Within r²SCAN, MgAuAl (Pnma, orthorhombic) is found to have a ρλ along the worst axis of 16.5 ×10⁻¹⁶ Ω m². KPbTbCl₆ (P-31c, trigonal) was studied in r²SCAN+rVV10, where its enthalpy of formation equals -2.19 eV/atom. The Li-Mg pair (Liᵢ–Mg_Ga) in GaN (gallium(III) nitride) was studied in HSE, where its E_bind (> 0 is attractive) for (Mg_Ga–Liᵢ) (q = 0) formed from Mg_Ga (q = -1) + Liᵢ (q = +1) equals 0.60 eV. V(BF4)F (C2/c) was studied in r²SCAN+U and HSE06 (remark: has imaginary modes), where its ε_s equals 3.3. Within HSE, CsAgBeCl₄ (P2₁/m, monoclinic) is found to have a computed minimum direct band gap of 5.13 eV and a computed band gap in the presence of spin-orbit coupling of 5.02 eV. Within r²SCAN, La₆InSn₂ (P-62m, hexagonal) is found to have a magnetic polarization J of 0.19 T and a spin polarisation at the Fermi level of 97 %. BaSrZr₂O₆ (R3m, rhombohedral) (at 15 GPa) was studied in HSE06+BSE, where its BSE refractive index at 589 nm equals 2.199. A Se-on-Te antisite defect (Se_Te) in In₂TeSe₂ (I4₁md, tetragonal) (in the growth that favours it most) was studied in r²SCAN+rVV10 with HSE06 band edges, where its formation energy ΔE_f with the Fermi level at the center of the bandgap equals 0.22 eV. A N-on-Ge antisite defect (N_Ge) in orthorhombic magnesium germanium nitride was studied in HSE, where its (+1/0) CTL above the VBM equals 1.91 eV, its (+1/0) CTL below the CBM equals 2.24 eV, its (0/-1) CTL above the VBM equals 3.08 eV and its (0/-1) CTL below the CBM equals 1.06 eV. ScNi₄Ga (Cmmm, orthorhombic) was studied in r²SCAN, where its occupation n_3d per Sc atom equals 1.8, its E_F-referenced center of mass of the occupied Sc 3d partial DOS equals -2.37 eV, its occupation n_3d per Ni atom equals 8.9, its E_F-referenced center of mass of the occupied Ni 3d partial DOS equals -1.97 eV, its occupation n_4s per Ga atom equals 1.3 and its E_F-referenced center of mass of the occupied Ga 4s partial DOS equals -7.62 eV. Within GGA-PBEsol, a (110) film of Au8Sb (about 13 Å thick, with Cu for the outermost Au) is found to have a work function φ of 4.37 eV. A vacant Te site (Va_Te) in Na₁₄Mg₂Te₉ (P-3, trigonal) (site 1a at 0 0 0, in the growth that favours it most) was studied in r²SCAN+rVV10 with HSE06 band edges (remark: further charges may be stable), where its formation energy ΔE_f with the Fermi level at the center of the bandgap equals 1.34 eV. Pb₂As₃O₆Br (001) (P2₁/m, monoclinic) (Br-terminated, with As beneath) was studied in r²SCAN, where its specific surface energy equals 0.09 J m⁻². Within r²SCAN, Mg₂NbN₃ (Cmc2₁, orthorhombic) is found to have an elastic constant C44 of 74.3 GPa, an elastic constant C55 of 72.5 GPa and an elastic constant C66 of 53.0 GPa. HfZr₅In₆ (Immm, orthorhombic) was studied in r²SCAN, where its enthalpy of formation equals -0.41 eV/atom. Within r²SCAN+U, FeP₃O₁₁ (C2/c, monoclinic) is found to have a hole mass 9° off the a-axis of 12 m0 and a hole effective mass along b of 29 m0. Within PBEsol+SOC, a Sc substitutional on Ag (Sc_Ag) in tetragonal silver indium diselenide (1 in 10) (remark: doubtful) is found to have a net magnetic moment of the simulation cell (spin only) of 0.431 Bohr magnetons, a maximum atom-resolved spin moment of 0.105 Bohr magnetons and a maximum absolute site-resolved orbital moment m_orb of 0.001 Bohr magnetons. Experiment gives C14H12F12I2N2 (P-1) at ambient pressure a volume of 12.08 Å³/atom (90 K, diffraction). Within HSE06+D3(BJ), C₁₄H₁₂F₁₂I₂N₂ (P-1, triclinic) (at 4 GPa) is found to have an atomic volume of 9.8 Å³ per atom. Within r²SCAN+rVV10 with HSE06 band edges, Ag₂BaGeS₄(110) on Te(10-10) is found to have a band offset VBM(film) − VBM(substrate) of 0.06 eV and a band offset CBM(film) − CBM(substrate) of 1.27 eV. Within PET-OMAD-S (machine-learned potential), NaPS2 (R3m) is found to have a frequency of the lowest Γ-point optical mode (negative values denote imaginary frequencies) of -96.31 cm-1. Within GGA-PBEsol, RbKBaSrBr6 (R3) is found to have an enthalpy of formation of -2.12 eV/atom. Within r²SCAN with HSE06 band edges, the ScSi–Si(111) interface, with Te segregation (remark: this method failed a lab check: a barrier's change on adding atoms) is found to have an n-type barrier height of 0.494 eV and a p-type barrier height of 0.625 eV. Within r²SCAN+rVV10, amorphous (HfO₂)₀.₆₆(SiO₂)₀.₃₄ (remark: a learned potential made the glass; this method failed its lab check; its conductivities tend to be low) is found to have a 100 K thermal conductivity by the Allen-Feldman (AF) method of 0.337 W/mK, a 150 K thermal conductivity by the Allen-Feldman (AF) method of 0.454 W/mK, a 200 K thermal conductivity by the Allen-Feldman (AF) method of 0.541 W/mK, a 250 K thermal conductivity by the Allen-Feldman (AF) method of 0.606 W/mK, a 400 K thermal conductivity by the Allen-Feldman (AF) method of 0.719 W/mK and a 500 K thermal conductivity by the Allen-Feldman (AF) method of 0.758 W/mK. Ag₃VSe₃S (R3m, rhombohedral) was studied in r²SCAN + SOC (remark: The undoped crystal's own electrons and holes change the coefficient by 10 μV/K or more up to 10¹⁸ per cm³ at 600 K and up to 10¹⁹ at 900 K, and the second set's often at heavier doping and lower temperature too. Those values hang on the gap, and on giving electrons and holes the same relaxation time. r2SCAN usually makes a gap too narrow. HSE06 gives these bands a gap of 1.53 eV), where its σ_aa/τ at zero doping and T = 600 K equals 0.012 ×10¹⁸ per Ω m s, its σ_aa/τ at zero doping and T = 900 K equals 0.25 ×10¹⁸ per Ω m s, its undoped electrical conductivity over relaxation time along the c axis at 600 K equals 0.013 ×10¹⁸ per Ω m s and its undoped electrical conductivity over relaxation time along the c axis at 900 K equals 0.27 ×10¹⁸ per Ω m s.